First-principles data

DFT (r2SCAN) gives MgCu2Ga (P63/mmc) an ωp of 7.13 eV, a root-mean-square Fermi velocity of 10.8 ×10⁵ m/s, a ρλ of 10.7 ×10⁻¹⁶ Ω m², a lowest free-carrier plasma energy of 5.55 eV, a maximum plasma frequency of 7.80 eV and a figure of merit ρλ along the optimal transport axis of 9.21 ×10⁻¹⁶ Ω m².
r²SCAN with spin–orbit coupling gives TlBeGaBr4 (P21/m) a spin-splitting energy ΔE (VB) of 0.00 meV, a spin-splitting parameter α of the valence band of 0.00 eV Å, a spin splitting of the conduction band of 0.00 meV and a spin-splitting coefficient αCB of 0.00 eV Å.
DFT (r2SCAN) gives gadolinium vanadate (GdVO4) (I41/a) (calculated at 600 K) an a-axis lattice thermal conductivity of a single 100 nm grain of 2.9 W m⁻¹ K⁻¹, a single-grain lattice thermal conductivity κl (b axis, 100 nm grain) of 2.9 W m⁻¹ K⁻¹ and a lattice thermal conductivity along the c axis within a single 100 nm grain of 2.4 W m⁻¹ K⁻¹.
DFT (r2SCAN) gives Pb2(PO4)I (P21/c) a m*_DOS (electrons) of 0.62 m₀, a conduction band effective density of states Nc at 300 K of 1.2e+19 cm⁻³, an energy distance from the lowest conduction band to the next of 0.29 eV, a mh of 3.2 m₀, a hole density-of-states effective mass of 4.6 m₀ and a valence band effective density of states Nv at 300 K of 2.5e+20 cm⁻³.
DFT-PBEsol gives Nb3Pd (Cmmm) a magnetic moment per atom of 0.00 μB per atom.
HSE06 with spin–orbit coupling predicts that AgInHfS4 (Imma) has an intrinsic charge-carrier density (ni, 900 K) of 6e+15 cm⁻³.
DFT (r2SCAN) predicts that ScAg4 (I4/mmm) has an ε″ (interband, 3 eV) of 10 and an ε″ (interband, 5 eV) of 4.3.
DFT (r2SCAN) gives Sc3Sn2 (P4/mbm) a density of states at the Fermi level of 0.96 per eV per atom.
PBEsol+DMFT gives MoWGe4 (Cmmm) a highest long-lived on-site d-electron moment in the paramagnetic (PM) phase of 0.054 μ_B, a max. d-shell μ_inst of 1.710 μ_B and an effective mass enhancement of 1.039.
DFT (r2SCAN) predicts that LiCl·H2O (Cmcm) has a F_vib(50 K) of 154 meV per atom, a F_vib(100 K) of 152 meV per atom, a F_vib(200 K) of 142 meV per atom, a F_vib(298 K) of 126 meV per atom, a F_vib(600 K) of 46 meV per atom and a F_vib(1000 K) of -106 meV per atom.
DFT (r2SCAN) gives CaMgNiH4 (P213) (remark: without LO-TO splitting) an ω_max(Γ) of 1670 cm⁻¹.
a dielectric-dependent hybrid with spin–orbit coupling gives the KNbO3/LaGaxSc1−xO3 (x = 0.25) heterojunction on a (001) SrTiO3 substrate a valence-band offset (KNbO3 minus LaGa0.25Sc0.75O3) of -0.077 eV, a calculated bandgap of KNbO3 of 2.983 eV and a calculated bandgap of LaGa0.25Sc0.75O3 of 6.405 eV.
r²SCAN+rVV10 predicts that PbI2 on MoO3 (remark: unreliable, as it has next to no gap) has an interlayer binding energy of 6.94 meV/Å².
DFT (r2SCAN) gives BaRuIrP2 (I-4m2) a modulus of rigidity of 56.3 GPa, a Young's modulus of 143 GPa, a Poisson's ratio ν of 0.27, a crystal density of 8.16 g/cm3, a bulk modulus −V(∂P/∂V) of 98.4 GPa and an elastic anisotropy (universal index) of 1.9.
DFT (r2SCAN) gives Sr2LaCu2GaO7 (Ima2) (calculated at 300 K) a frequency at which the normalised accumulated lattice thermal conductivity for 100 nm crystallites reaches 50% of 73 cm⁻¹ and a frequency at which the normalised accumulated lattice thermal conductivity for 100 nm crystallites reaches 90% of 411 cm⁻¹.
hybrid DFT (HSE06) predicts that Mg2Cd3S4Se (Imm2) (+1.5% biaxial strain in the (001) plane, other dimensions held) has a calculated energy gap of 2.57 eV.
DFT (LDA) gives AuTlI4 (C2/m) a calculated energy gap of 0.22 eV.
r²SCAN+rVV10 with HSE06 band edges predicts that Sb2TeSe2(0001) [R3m] with a NaInSe2(01-12) [R-3m] overlayer has a valence-band offset (NaInSe2 minus Sb2TeSe2) of -1.19 eV.
rVV10 gives a sheet of CrMnSe4 (P2/m) (2 layers) a cleavage energy Ecl of 0.56 J/m^2.
DFT (r2SCAN) gives ordered Hf0.5Zr4.5Zn (P4/mmm) (remark: metallic, and in good metals electrons carry most of the heat) a Pugh's ratio B/G of 2.17, a speed of sound (longitudinal) of 4.60 km s⁻¹, a shear wave velocity of 2.45 km s⁻¹, an average speed of sound of 2.74 km s⁻¹, a Debye temperature (ΘD) of 294 K and an amorphous limit of the lattice thermal conductivity of 0.69 W m⁻¹ K⁻¹.
DFT (r2SCAN) gives Hf3Zr3MnSb2 (P-62m) a hafnium 5d occupation number per atom of 3.1, an occupied Hf 5d band centre relative to EF of -1.78 eV, a zirconium 4d occupation number per atom of 3.2, an occupied Zr 4d band centre relative to EF of -1.79 eV, a manganese 3d occupation number per atom of 5.7 and an occupied Mn 3d band centre relative to EF of -2.48 eV.
EAM (force field) gives TiTaW2 (Pmmm) a polycrystalline shear modulus in the Voigt-Reuss-Hill approximation of 95.95 GPa, a Young's modulus (Voigt–Reuss–Hill average) of 249.7 GPa, a Poisson's ratio (Voigt–Reuss–Hill average) of 0.301, a longitudinal acoustic velocity (polycrystalline average) of 4.773 km s⁻¹, a polycrystalline transverse sound velocity of 2.546 km s⁻¹ and a Debye temperature (elastic) of 331.1 K.
r²SCAN+U predicts that CsVF4 (P2/c) has a modulus of rigidity of 24.8 GPa, a Young's modulus of 61.4 GPa, a Poisson's ratio ν of 0.24, a crystal density of 4.35 g/cm3, a bulk modulus −V(∂P/∂V) of 39.5 GPa and an elastic anisotropy (universal index) of 0.71.
r²SCAN+rVV10 gives Ca4BiAsN (I4mm) a 450 nm reflectance of 24 %, a 550 nm reflectance of 15 %, a 633 nm reflectance of 8 % and a 650 nm reflectance of 7 %.
r²SCAN+rVV10 predicts that Y2PdTe (Cmcm) has a bulk elastic modulus of 73 GPa.
Boltzmann equation in r²SCAN+rVV10 predicts that AgCu2TaTe4 (P-42m) (temperature: 300) has an average κL at 300 K (BTE, r2SCAN) of 3.73 W m⁻¹ K⁻¹, a worst-direction phonon thermal conductivity kph at 300 K (Boltzmann transport, r2SCAN) of 2.71 W m⁻¹ K⁻¹, a lattice thermal conductivity anisotropy ratio κ_max/κ_min at 300 K (BTE, r2SCAN) of 1.56, an average frequency-normalised phonon linewidth at 300 K (Boltzmann transport, r2SCAN) of 1.40 % and a ratio of coherence conductivity κc to total lattice thermal conductivity κL at 300 K (BTE with the r2SCAN functional) of 1.17 %.
r²SCAN+rVV10 gives Sr3La2YTe6 (C2/m) an average Sr Bader charge of 1.41 e, an average La Bader charge of 1.53 e, an average Y Bader charge of 1.75 e and an average Te Bader charge of -1.51 e.
DFT (r2SCAN) predicts that RhAl6 (Cmcm) has a Bader volume averaged over Rh sites of 35.2 Å^3 and a Bader volume averaged over Al sites of 12.3 Å^3.
GLLB-SC gives TiSiC2 (P63mc) a CBM effective mass of 0.76 m₀.
r²SCAN+rVV10 predicts that α-uranyl hydroxide has an average volume per atom of 10.5 A^3/atom. Measurements on UO2(OH)2 (Pbca) find a volume of 12.59 Å³/atom (diffraction).
rMGGAC predicts that HfNbSeSTe2 (P3m1) (1 + 1 superlattice) has a density of electronic states g(E) within roughly 0.4 eV on either side of the Fermi level of 0.464 states/eV per atom.
r²SCAN+rVV10 predicts that Cs4InSbBr12 (P4/mmm) has a splitting of the top two valence bands of 0.10 eV.